Simulation summary

We ran PBEsol+DMFT on cubic FeHf3 in Pm-3n (remark: not the ground state) and found that its electronic specific heat coefficient is 16.148 mJ/(mol K²). We ran r2SCAN meta-GGA on orthorhombic CaPtSc in Pnma and found that its ΔE_hull is 0.0 meV per atom, its atomization energy per atom is 4.87 eV per atom, its density of states at the Fermi level is 0.87 per eV per atom, its γ_bare is 6.12 mJ/(mol K²), its mass density is 6.67 g cm⁻³ and its formation enthalpy with spin-orbit coupling is -0.936 eV per atom. When orthorhombic PdY in Cmcm is calculated with r2SCAN meta-GGA, the heat capacity at 50 K and constant volume is 23.2 J/(mol K), the heat capacity at 100 K and constant volume is 39.8 J/(mol K), the heat capacity at 200 K and constant volume is 47.0 J/(mol K), the heat capacity at 298 K and constant volume is 48.6 J/(mol K), the heat capacity at 600 K and constant volume is 49.6 J/(mol K) and the heat capacity at 1000 K and constant volume is 49.8 J/(mol K). When orthorhombic CCa4N4 in Pnma is calculated with r2SCAN meta-GGA, the phonon entropy at 50 K is 9.0 J/(mol K), the phonon entropy at 100 K is 44.1 J/(mol K), the phonon entropy at 200 K is 124.2 J/(mol K), the phonon entropy at 298 K is 188.1 J/(mol K), the phonon entropy at 600 K is 321.3 J/(mol K) and the phonon entropy at 1000 K is 428.4 J/(mol K). When orthorhombic Mo6Nb5Zr in Immm is calculated with r2SCAN meta-GGA, the ΔE_hull is 43 meV per atom, the atomization energy per atom is 6.05 eV per atom, the density of states at the Fermi level is 0.67 per eV per atom, the γ_bare is 19.1 mJ/(mol K²) and the mass density is 9.24 g cm⁻³. When orthorhombic AgTi2 in Fmmm is calculated with PBEsol+DMFT, the electronic specific heat coefficient is 5.463 mJ/(mol K²). When monoclinic MnRhS4Ti in Cm is calculated with r2SCAN meta-GGA, the phonon entropy at 50 K is 14.0 J/(mol K), the phonon entropy at 100 K is 53.9 J/(mol K), the phonon entropy at 200 K is 133.7 J/(mol K), the phonon entropy at 298 K is 193.9 J/(mol K), the phonon entropy at 600 K is 309.4 J/(mol K) and the phonon entropy at 1000 K is 396.9 J/(mol K). When CoCO3 in R-3c is calculated with r²SCAN+U, the heat capacity at 50 K and constant volume is 7.5 J/(mol K), the heat capacity at 100 K and constant volume is 30.5 J/(mol K), the heat capacity at 200 K and constant volume is 60.0 J/(mol K), the heat capacity at 298 K and constant volume is 76.5 J/(mol K), the heat capacity at 600 K and constant volume is 102.5 J/(mol K) and the heat capacity at 1000 K and constant volume is 115.0 J/(mol K). When it is measured, the heat capacity is 80.1 J/(mol K) (298 K). We ran r2SCAN meta-GGA on Cu6Sn5 with In substituted for 5 of the 10 Sn atoms and found that its volume change on formation from the elements is -5.89 %, its formation enthalpy is -0.0632 eV/atom and its energy above competing phases is -0.023 eV/atom. When tetragonal Al5NbTi2 in I4/mmm is calculated with r2SCAN meta-GGA, the ΔE_hull is 29 meV per atom, the atomization energy per atom is 4.65 eV per atom, the density of states at the Fermi level is 0.61 per eV per atom, the γ_bare is 11.52 mJ/(mol K²) and the mass density is 4.23 g cm⁻³. When Sc2Zn3 in Cmcm is calculated with r2SCAN meta-GGA, the ΔE_hull is 34 meV per atom, the atomization energy per atom is 2.87 eV per atom, the density of states at the Fermi level is 0.57 per eV per atom, the γ_bare is 6.70 mJ/(mol K²) and the mass density is 5.30 g cm⁻³. When rhombohedral AsCaHfP in R3m is calculated with r2SCAN meta-GGA, the ΔE_hull is 2 meV per atom, the atomization energy per atom is 5.08 eV per atom, the density of states at the Fermi level is 0.11 per eV per atom, the γ_bare is 1.00 mJ/(mol K²), the mass density is 6.17 g cm⁻³ and the formation enthalpy with spin-orbit coupling is -1.403 eV per atom. We ran r2SCAN meta-GGA on monoclinic IrSi2Ti8 in C2/m and found that its ΔE_hull is 102 meV per atom, its atomization energy per atom is 5.41 eV per atom, its density of states at the Fermi level is 0.95 per eV per atom, its γ_bare is 24.8 mJ/(mol K²), its mass density is 5.97 g cm⁻³ and its formation enthalpy with spin-orbit coupling is -0.513 eV per atom. When trigonal BaO8SiV2 in P-3 is calculated with r2SCAN meta-GGA, the phonon entropy at 50 K is 19 J/(mol K), the phonon entropy at 100 K is 61 J/(mol K), the phonon entropy at 200 K is 148 J/(mol K), the phonon entropy at 298 K is 222 J/(mol K), the phonon entropy at 600 K is 390 J/(mol K) and the phonon entropy at 1000 K is 533 J/(mol K). When D024 Pd3Ti is calculated with r2SCAN meta-GGA, the ΔE_hull is 0.0 meV per atom, the atomization energy per atom is 4.90 eV per atom, the density of states at the Fermi level is 0.31 per eV per atom, the γ_bare is 2.88 mJ/(mol K²) and the mass density is 10.33 g cm⁻³. When CaAgInF6 in P42nm is calculated with r2SCAN meta-GGA, the heat capacity at 50 K and constant volume is 58.5 J/(mol K), the heat capacity at 100 K and constant volume is 115.2 J/(mol K), the heat capacity at 200 K and constant volume is 174.6 J/(mol K), the heat capacity at 298 K and constant volume is 198.0 J/(mol K), the heat capacity at 600 K and constant volume is 216.9 J/(mol K) and the heat capacity at 1000 K and constant volume is 221.4 J/(mol K). When orthorhombic PdSb2 in Pnnm is calculated with PBEsol+DMFT, the electronic specific heat coefficient is 3.246 mJ/(mol K²). We ran PBEsol+DMFT on tetragonal Ge2LaRu2Sr in P4mm and found that its electronic specific heat coefficient is 12.498 mJ/(mol K²). We ran r2SCAN meta-GGA on orthorhombic AuPt2Zn4 in Cmmm and found that its ΔE_hull is 13 meV per atom, its atomization energy per atom is 3.41 eV per atom, its density of states at the Fermi level is 0.25 per eV per atom, its γ_bare is 4.13 mJ/(mol K²), its mass density is 12.72 g cm⁻³ and its formation enthalpy with spin-orbit coupling is -0.439 eV per atom. When monoclinic AgCo3Cu2 in Pm is calculated with PBEsol+DMFT, the electronic specific heat coefficient is 169.80 mJ/(mol K²). When orthorhombic C2NiY in Amm2 (element: Y) is calculated with a learned potential, harmonic, at constant volume, without any electrons' part, on a structure that the potential relaxed and DFT didn't, the constant-volume heat capacity C_V at 298 K (MLIP, harmonic approximation) is 74.0 J/(mol K). When MnP-type NiSi is calculated with r²SCAN, quasi-harmonic to first order, at constant pressure, with the electrons' part, if any, the C_P (r²SCAN, T = 300 K) is 44.4 J/(mol K). As measured, it has a heat capacity of 45.63 J/(mol K) (293 K). We ran PET-OMAD-S (machine-learned potential) on beta-O7Si2Y2 and found that its α_V/3 (300 K) is 1.432 ppm/°C, its heat-capacity-weighted average of the mode Grüneisen parameters at 300 K is 0.263, its isobaric heat capacity C_p at T = 300 K is 191.6 J/(mol K) and its entropy at 298.15 K is 188.1 J/(mol K). When it is measured, the linear thermal expansion coefficient is 4 10⁻⁶/K (powder, 293.15 to 1473.15 K, high-temperature X-ray diffraction). When tetragonal SbTiZr in P4/nmm is calculated with r2SCAN meta-GGA, the ΔE_hull is 0.0 meV per atom, the atomization energy per atom is 5.04 eV per atom, the density of states at the Fermi level is 0.56 per eV per atom, the γ_bare is 3.93 mJ/(mol K²), the mass density is 7.01 g cm⁻³ and the formation enthalpy with spin-orbit coupling is -0.729 eV per atom. We ran PBEsol+DMFT on orthorhombic B4FePd3 in Pmm2 and found that its electronic specific heat coefficient is 18.784 mJ/(mol K²). When tetragonal Al3Mn in P42/mnm ((001) plane strained biaxially by +0.8%) is calculated with PBEsol+DMFT, the electronic specific heat coefficient is 16.448 mJ/(mol K²). We ran r2SCAN meta-GGA on ZrAs in Fm-3m and found that its ΔE_hull is 65 meV per atom, its atomization energy per atom is 5.55 eV per atom, its density of states at the Fermi level is 0.50 per eV per atom, its γ_bare is 2.38 mJ/(mol K²) and its mass density is 6.78 g cm⁻³. When monoclinic Ca2NiSi2 in C2/m is calculated with r2SCAN meta-GGA, the ΔE_hull is 62 meV per atom, the atomization energy per atom is 4.18 eV per atom, the density of states at the Fermi level is 0.52 per eV per atom, the γ_bare is 6.15 mJ/(mol K²) and the mass density is 3.22 g cm⁻³. We ran r2SCAN meta-GGA on monoclinic AuMoTa in P21/m and found that its ΔE_hull is 66 meV per atom, its atomization energy per atom is 5.75 eV per atom, its density of states at the Fermi level is 0.65 per eV per atom, its γ_bare is 4.59 mJ/(mol K²), its mass density is 15.53 g cm⁻³ and its formation enthalpy with spin-orbit coupling is -0.104 eV per atom. When monoclinic CuSbSe3Sr in P21/m is calculated with r²SCAN+rVV10, the heat capacity at 50 K and constant volume is 70.8 J/(mol K), the heat capacity at 100 K and constant volume is 118.8 J/(mol K), the heat capacity at 200 K and constant volume is 141.0 J/(mol K), the heat capacity at 298 K and constant volume is 145.8 J/(mol K), the heat capacity at 600 K and constant volume is 148.8 J/(mol K) and the heat capacity at 1000 K and constant volume is 149.4 J/(mol K). We ran r2SCAN meta-GGA on monoclinic BaPd2Si2 in C2/m and found that its ΔE_hull is 25 meV per atom, its atomization energy per atom is 4.66 eV per atom, its density of states at the Fermi level is 0.31 per eV per atom, its γ_bare is 3.70 mJ/(mol K²) and its mass density is 5.97 g cm⁻³. We ran r2SCAN meta-GGA on V5Ga2Si in I4/mcm and found that its ΔE_hull is 67 meV per atom, its atomization energy per atom is 4.55 eV per atom, its density of states at the Fermi level is 0.31 per eV per atom, its γ_bare is 5.92 mJ/(mol K²) and its mass density is 6.35 g cm⁻³.